{"formula": "Sr2Cu2Ga3", "sg": "C2/m", "xc": "DFT (r2SCAN)", "hyperbolic bandwidth [eV]": 0.00, "avg. Im ε_inter for λ from 800 to 2500 nm": 33}
{"formula": "Ba2Ca6Pt", "sg": "Fm-3m", "xc": "DFT (r2SCAN)", "Ba magnetic moment [Bohr magnetons]": 0.08}
{"formula": "orthorhombic Sr2Ag5Ga4", "sg": "Fmmm", "xc": "DFT (r2SCAN)", "L* (CIELAB colour)": 83, "a* coordinate in CIELAB color space": 2, "CIELAB b* (+ yellow, − blue)": 3, "chroma in the CIE L*a*b* colour space": 3}
{"formula": "orthorhombic Ba4Cu3Ag", "sg": "Pmm2", "xc": "DFT (r2SCAN)", "resistivity–mean free path product along the worst axis [×10⁻¹⁶ Ω m²]": 29.1}
{"formula": "tetragonal HfZrSi2O8", "sg": "P422", "xc": "DFT-PBEsol", "volume per atom [Å3/atom]": 9.6}
{"formula": "MnSn(BO3)2", "sg": "R-3", "case": "at 600 K", "xc": "r2SCAN+U", "cutoff frequency for 50% of the phonon heat transport [cm-1]": 87, "cutoff frequency for 90% of the phonon heat transport [cm-1]": 219}
{"formula": "trigonal Sc6S", "sg": "P-31m", "xc": "DFT (r2SCAN)", "electronic DOS in a window of about ±0.2 eV centered on the Fermi energy [states/eV per atom]": 1.221}
{"formula": "monoclinic BaIn2(P2O7)2", "sg": "C2/c", "xc": "DFT (r2SCAN)", "bulk/shear modulus ratio": 1.40, "vl [km s⁻¹]": 5.16, "vt [km s⁻¹]": 3.12, "mean sound velocity vm [km s⁻¹]": 3.45, "TD [K]": 433, "theoretical minimum κL [W/mK]": 1.1}
{"formula": "MgSO4", "sg": "Pnma", "case": "C on O's site, site 8d at 0.12 0.07 0.34", "xc": "r2SCAN with HSE06 band edges", "ZPL (e⁻ capture at q = +1) [eV]": 4.36, "Franck–Condon relaxation energy on electron trapping by the +1 charge state [eV]": 1.38, "⟨ħω⟩ (e⁻ capture, initial q = +1) [meV]": 105, "HR factor S, lower limit (e⁻ capture, charge state +1)": 13.2, "classical electron capture barrier ΔEb (initial charge +1) [eV]": 1.60, "PL band maximum ħω_max for radiative capture of a CBM electron in charge state +1 [eV]": 2.98}
{"formula": "tetragonal Y4ScAg5", "sg": "P4/mmm", "xc": "DFT (r2SCAN)", "Vzz at the Sc nucleus [×10²¹ V/m²]": 1.09, "η of the EFG at Sc": 0.00, "magnitude of e²qQ/h at the Sc site [MHz]": 5.80, "Sc NQR frequency ν_NQR (highest line) [MHz]": 1.24}
{"formula": "LiAl(CO3)2·10H2O", "sg": "P-1", "xc": "hybrid DFT (HSE06)", "calculated E_gap [eV]": 7.00}
{"formula": "tetragonal Hf2VB2", "sg": "P4/mbm", "xc": "DFT (r2SCAN)", "NN B–B separation [angstrom]": 1.84, "shortest Hf–B bond length [angstrom]": 2.51, "shortest V–B bond length [angstrom]": 2.54}
{"formula": "RbTl2HCl4", "sg": "Fmm2", "xc": "r2SCAN+rVV10 shifted to the HSE06 gap", "threshold energy for direct absorption of 1 per micrometer [eV]": 3.65, "calculated absorption onset relative to the band gap [eV]": 0.13, "threshold energy for direct absorption of 10 per micrometer [eV]": 4.49, "optical absorption coefficient for vertical transitions at a wavelength of 589 nm [per μm]": 0.00, "ideal PCE at 0.5 μm absorber thickness (direct transitions only) [%]": 0.7}
{"formula": "monoclinic NaZnPO4 (sodium zinc phosphate)", "sg": "P21/c", "case": "aluminum dopant on a zinc site (Al_Zn), under the most favorable growth conditions for the defect", "xc": "r2SCAN with HSE06 band edges", "formation energy with the Fermi level at midgap [eV]": -0.34}
{"formula": "rhombohedral CaLa4Al2", "sg": "R-3m", "xc": "DFT (r2SCAN)", "N(EF) [per eV per atom]": 0.73}
{"formula": "hexagonal LaPrH2Cl4", "sg": "P-6m2", "xc": "r2SCAN+rVV10 shifted to the HSE06 gap", "ordinary refractive index at 589 nm": 2.03, "RI at 589 nm (along c)": 1.87}
{"formula": "L12 Ni3Cu", "case": "Cu 2p core level, reference: copper, in space group 225", "xc": "DFT (r2SCAN)", "binding energy relative to the Fermi level [eV]": 932.49, "core-level shift [eV]": -0.21, "initial-state CLS [eV]": 0.09, "core-level shift due to final-state effects [eV]": -0.30}
{"formula": "monoclinic CsAgTiTe3", "sg": "P21/m", "xc": "r2SCAN+rVV10", "Vzz at the Ti nucleus [×10²¹ V/m²]": -2.67, "η of the EFG at Ti": 0.03, "magnitude of e²qQ/h at the Ti site [MHz]": 16.0, "Ti NQR frequency ν_NQR (highest line) [MHz]": 3.42}
{"formula": "rhombohedral H6SeSBr2", "sg": "R3m", "case": "biaxially strained by -0.5% in the (0001) plane", "xc": "r2SCAN+D3(BJ)", "remark": "doubtful: it relaxed to a cell whose proportions differ from the given one's by over 8%", "directionally averaged hole effective mass (harmonic mean) [m0]": 0.791, "E(ε) − E(0) [meV atom⁻¹]": 0.091, "average in-plane stress (tensile positive) [GPa]": -0.170}
{"formula": "orthorhombic CrVO5", "sg": "Pnma", "xc": "r2SCAN+U", "RMS atomic displacement (O, a axis, 298 K) [angstrom]": 0.112, "square root of the b-axis mean-square displacement of O at 298 K [angstrom]": 0.118, "root-mean-square displacement of oxygen along the c axis at 298 K [angstrom]": 0.110}
{"formula": "tetragonal Sr2Ir4Ge3Sb", "sg": "P-4m2", "xc": "DFT (r2SCAN)", "unscreened intraband plasma energy [eV]": 3.56, "minimum unscreened plasma energy over polarizations [eV]": 2.02, "lowest-energy plasmon [eV]": 14.96, "plasmonic quality factor −ε1/ε2 at 633 nm": 0.37, "fraction of incident sunlight absorbed by an opaque specimen [%]": 43, "daylight transmittance of a 10 nm film [%]": 33}
{"formula": "amorphous Ge29S53Sb18", "xc": "r2SCAN+rVV10", "remark": "a learned potential made the glass; this method failed its lab check; its conductivities tend to be low", "Allen–Feldman (AF) thermal conductivity at T = 300 K [W/mK]": 0.197, "coefficient of thermal diffusivity at 300 K [mm²/s]": 0.135}
{"formula": "hexagonal CeCo3B2", "sg": "P6/mmm", "xc": "r2SCANh", "volume per atom [Å3/atom]": 11.1, "experimental value": "volume = 11.23 Å³/atom (diffraction)"}
{"formula": "tetragonal Tl2GaAl2N5", "sg": "I-4m2", "xc": "PET-OMAD-S+D3(BJ) (machine-learned potential)", "lowest optical-branch frequency at the BZ center (negative for an imaginary mode) [cm-1]": 49.81}
{"formula": "triclinic Sr6MnIn(BO3)6", "sg": "P-1", "xc": "r2SCAN+U and HSE06", "static k value": 10.0}
{"formula": "Sr4N2Se", "sg": "Cmcm", "xc": "DFT (r2SCAN)", "rigidity modulus [GPa]": 28.1, "tensile modulus [GPa]": 71.9, "Poisson ratio (ν)": 0.28, "volumetric mass density [g/cm3]": 4.50, "K [GPa]": 53.7, "AU": 0.17}
{"formula": "monoclinic ScTaO3S", "sg": "C2/m", "xc": "r2SCAN+rVV10", "volumetric mass density [g/cm3]": 6.35, "cohesive energy [eV per atom]": 7.00}
{"formula": "BaRh2Cd", "sg": "R-3m", "xc": "DFT-PBEsol", "remark": "doubtful: it relaxed to a cell whose proportions differ from the given one's by over 8%", "volume per atom [Å3/atom]": 24.8}
{"formula": "orthorhombic TlYSiS4", "sg": "P212121", "xc": "r2SCAN+rVV10", "calculated Eg^dir [eV]": 3.03, "bandgap calculated with spin–orbit coupling (SOC) [eV]": 2.81}
{"formula": "alpha-BaZn2As2", "sg": "Pnma", "case": "interstitial As", "xc": "r2SCAN with HSE06 band edges", "(+/-) defect level above the top of the valence band [eV]": 0.28, "(+/-) defect level below the bottom of the conduction band [eV]": 0.51}
{"formula": "tetragonal MnPt9Al2", "sg": "P4/mmm", "xc": "DFT (r2SCAN)", "stiffness matrix element C11 [GPa]": 325, "stiffness matrix element C12 [GPa]": 198, "stiffness matrix element C13 [GPa]": 195, "stiffness matrix element C33 [GPa]": 329, "stiffness matrix element C44 [GPa]": 112, "stiffness matrix element C66 [GPa]": 114}
{"formula": "orthorhombic AgCrZrSe4", "sg": "Imma", "xc": "DFT (r2SCAN)", "energy separation to the next valence band of the same spin [eV]": 0.00}